First-principles data

According to r2SCAN+rVV10, amorphous 36.1Ta2O5–32.7WO3–31.3SiO2 (mol%) (remark: a learned potential made the glass) has a dens. of 5.752 g/cm3, an elastic modulus (E) of 66.878 GPa, a mean number of nearest neighbours around a cation of 5.058, a mean nearest-neighbour bond distance of 1.863 Å and a formation energy per atom of -2.767 eV/atom. According to DFT-r2SCAN, orthorhombic RuZrAs in No. 62 has a small-sphere absorption in water over the 400–700 nm range of 11 μm²/μm³ and a small-sphere absorption in water over the 700–1350 nm range of 3.3 μm²/μm³. At the DFT-r2SCAN level, Y5Pt2As in I4/mcm shows an interband imaginary permittivity ε″ at 0.5 eV of 58, an interband imaginary permittivity ε″ at 0.75 eV of 41, an interband imaginary permittivity ε″ at 1 eV of 33, an interband imaginary permittivity ε″ at 1.25 eV of 26, an interband imaginary permittivity ε″ at 1.5 eV of 24 and an interband imaginary permittivity ε″ at 2 eV of 13. At the DFT-r2SCAN level, BaSn2O3 in Cmcm shows an electron DOS mass m_de of 0.36 m_0, an effective density of states in the conduction band at 300 K of 5.4e+18 cm^-3, a CB1–CB2 separation of 0.58 eV, an effective mass of a hole (m*_h) of 0.40 m_0, a hole density-of-states effective mass of 0.67 m_0 and an effective density of states in the valence band at 300 K of 1.4e+19 cm^-3. At the DFT-r2SCAN level, trigonal ordered ScMg0.5Zn1.5 in No. 164 shows a stiffness coefficient c11 of 148 GPa, a stiffness coefficient c12 of 51.7 GPa, a stiffness coefficient c13 of 27.9 GPa, a stiffness coefficient c33 of 168 GPa, a stiffness coefficient c44 of 37.1 GPa and a stiffness coefficient c14 of 21.1 GPa. At the r2SCAN + spin-orbit coupling level, delafossite GaAgO2 in No. 166 (remark: The undoped crystal's own electrons and holes change the coefficient by 10 μV/K or more up to 10¹⁸ per cm³ at 900 K, and the second set's often at heavier doping and lower temperature too. Those values hang on the gap, and on giving electrons and holes the same relaxation time. r2SCAN usually makes a gap too narrow. HSE06 gives these bands a gap of 2.01 eV) shows an equilibrium electron-hole pair density of the undoped crystal at 600 K of 3.3e+15 cm^-3 and an equilibrium electron-hole pair density of the undoped crystal at 900 K of 2e+17 cm^-3. According to r2SCAN+U, Ca5Mn4O9 in Cm has a shear modulus of 68.7 GPa, an elastic modulus (E) of 176 GPa, a Poisson ratio (ν) of 0.28, a crystallographic density D_x of 4.17 g/cm3, a K of 131 GPa and a universal elastic anisotropy index of 0.18. At the DFT-r2SCAN level, rhombohedral GaIr2Li6 in No. 166 shows a magnitude of e²qQ/h at the Ga site of 62.6 MHz and a highest Ga NQR frequency of 31.3 MHz. According to r2SCAN+rVV10, triclinic Ta2Tl4S11 in No. 2 has a compression modulus of 23 GPa. According to DFT-r2SCAN, BaCuZn2 in R3m has a cell length a of 4.345 Å, a c-axis length of 17.27 Å, a crystallographic density D_x of 5.852 g/cm3, a mean NN distance of 2.701 Å and a smallest interatomic separation of 2.518 Å. At the r2SCAN+rVV10 level, monoclinic NpInK2Cl6 in No. 12 shows a Np magnetic moment of 3.68 μ_B. At the DFT-r2SCAN level, SrTc2O8 in R-3 shows a u_rms of Sr along c at 298 K of 0.127 Å, a Sr RMS displacement ⊥ c at 298 K of 0.112 Å, a u_rms of Tc along c at 298 K of 0.123 Å, a Tc RMS displacement ⊥ c at 298 K of 0.115 Å, a u_rms of O along c at 298 K of 0.166 Å and an O RMS displacement ⊥ c at 298 K of 0.149 Å. According to r2SCAN shifted to the HSE06 gap, monoclinic NpSr2Rb2O6 in No. 12 has an energy at which direct absorption first reaches 1 per micrometre of 5.35 eV, a computed energy difference ΔE (absorption onset minus band gap) of 1.01 eV, an energy at which direct absorption first reaches 10 per micrometre of 5.43 eV, a 589 nm absorption coefficient due to k-conserving transitions of 0.00 per μm and an ideal solar cell efficiency for a 0.5 μm thick absorber with direct absorption only of 0.0 %. According to DFT-r2SCAN, TiNb2Co2NiSi3 in P21/c has a cell volume per atom of 13.1 Å³/atom. According to r2SCAN+rVV10, cubic SrTiO3(100)/tetragonal Cu2S(101) has a W_sep of 0.764 J/m^2, a minimum interfacial distance of 1.88 Å and an interface dipole Δ of -1.83 eV. According to r2SCAN+U+rVV10, monoclinic TiCaKCl6 in No. 15 has an effective density of states in the valence band at 300 K of 4.2e+20 cm^-3, a VB1–VB2 splitting in the spin channel of the VBM of 0.00 eV and an energy offset to the valence-band maximum of the other spin channel of 1.82 eV. At the MACE-MPA-0 (machine-learned potential) level, monoclinic ZrSc4N in No. 15 shows a cell volume per atom of 19.9 Å³/atom. At the DFT-HSE06 level, tetragonal CuNi2Ta in No. 139 shows a computed E_g of 0.00 eV. According to r2SCAN, harmonic, orthorhombic NbPaO5 in No. 57 (element: O) has a lowest Γ-point optical phonon frequency (r2SCAN, negative if imaginary) of 49 1/cm, a highest zone-centre mode frequency from r²SCAN, neglecting LO–TO splitting of 849 1/cm, a minimum r2SCAN phonon frequency at cell-doubling zone-boundary points (negative if imaginary) of 29 1/cm, a largest imaginary phonon frequency (r2SCAN, given as negative, 0 if none) of 0 1/cm, a maximum phonon frequency (r2SCAN) of 961 1/cm and a mean vibrational frequency from the r²SCAN functional of 338 1/cm. According to DFT-r2SCAN, monoclinic NiCoGd3 in No. 12 has an ω_p of 2.54 eV, a √⟨v_F²⟩ of 2.68 ×10⁵ m/s, a resistivity–mean free path product (ρλ) of 22.3 ×10⁻¹⁶ Ω m², a minimum plasma energy ħω_p of 2.09 eV, a maximum plasma energy ħω_p of 2.91 eV and a figure of merit ρλ along the optimal transport axis of 17.7 ×10⁻¹⁶ Ω m². At the DFT-r2SCAN level, cubic Np3SrK4O12 in No. 229 shows a formation energy from the elements of -2.90 eV/atom. At the DFT-r2SCAN level, hexagonal Co3DyB2 in No. 191 shows a % change in a per 1% change in cell volume of 0.32 and a Δc/c (%) per 1% ΔV/V of 0.36. According to DFT-HSE06, hexagonal ZnTe in No. 186 (-2.4% biaxial strain in the (10-10) plane, other dimensions held) has a computed minimum vertical band gap of 2.334 eV, a direction-averaged hole mass m_h (harmonic mean) of 0.313 m_0, a strain energy of 13.18 meV/atom and a mean in-plane normal stress in the tension-positive convention of -3.052 GPa. Experimentally, ZnTe (P63mc) has a band gap of 2.3 eV (nanostructure, micro-photoluminescence of single nanowires at room temperature). Experimentally, unstrained ZnTe (F-43m) has a hole mass of 0.68 m_e. According to RPA+ on HSE06's orbitals, Ca migration by the interstitial mechanism in TiO2 (rutile, charge +2) (remark: The test that the top is a first-order saddle didn't settle; In earlier runs, with structures that HSE06 relaxed itself, its barrier was 1.40 eV, so r2SCAN's may not suit this or the later methods; this method missed its lab check) has an E_mig for diffusion along [0 0 1] of 1.37 eV. According to DFT-r2SCAN, hexagonal GaCo3 in No. 194 has a largest atom-resolved magnetic moment of 1.79 μ_B, a magnetisation μ_0M of 1.28 T and a Fermi-level spin polarization magnitude of 73 %. According to HSE06 + spin-orbit coupling, negative charge carriers (e⁻) in orthorhombic AlZnON in No. 26 has a maximum power factor divided by relaxation time at 300 K of 2.3 ×10¹⁰ W/(m K² s), a maximum power factor divided by relaxation time at 600 K of 6.2 ×10¹⁰ W/(m K² s) and a maximum power factor divided by relaxation time at 900 K of 11 ×10¹⁰ W/(m K² s). At the DFT-HSE06 level, a neutral Sc vacancy in Sc4MoAl3 in I4/mmm (32-atom cell, from the pure elements) (remark: doubtful: it includes the strain energy of another functional's geometry) shows a formation energy of 3.25 eV. At the DFT-r2SCAN level, rhombohedral Fe3Ge2 in No. 166 shows a compression modulus of 123 GPa. At the DFT-r2SCAN level, monoclinic AgKF5 in No. 12 shows an unscreened Drude plasma energy of 2.82 eV, a smallest principal value of unscreened ħω_p of 0.07 eV, a lowest plasmon energy of 3.85 eV, an interband threshold energy E_ib of 13.17 eV, a transparency bandwidth above the plasmon resonance of 9.33 eV and a solar energy absorption of an opaque layer of 62 %. At the r2SCAN+rVV10 level, orthorhombic NiSr4 in No. 64 shows a shear modulus of 9.1 GPa, an elastic modulus (E) of 23.0 GPa, a Poisson ratio (ν) of 0.26, a crystallographic density D_x of 3.10 g/cm3, a K of 15.8 GPa and a universal elastic anisotropy index of 0.41. According to DFT-r2SCAN, trigonal CaBaLi2As2 in No. 164 has an E_hull of 4 meV/atom, a cohesive energy of the solid of 3.37 eV/atom and a crystallographic density D_x of 4.00 g/cm3. At the DFT (LDA) level, trigonal Cs3F2I in No. 164 (remark: doubtful: it includes the strain energy of another functional's geometry) shows a formation energy from the elements of -2.43 eV/atom.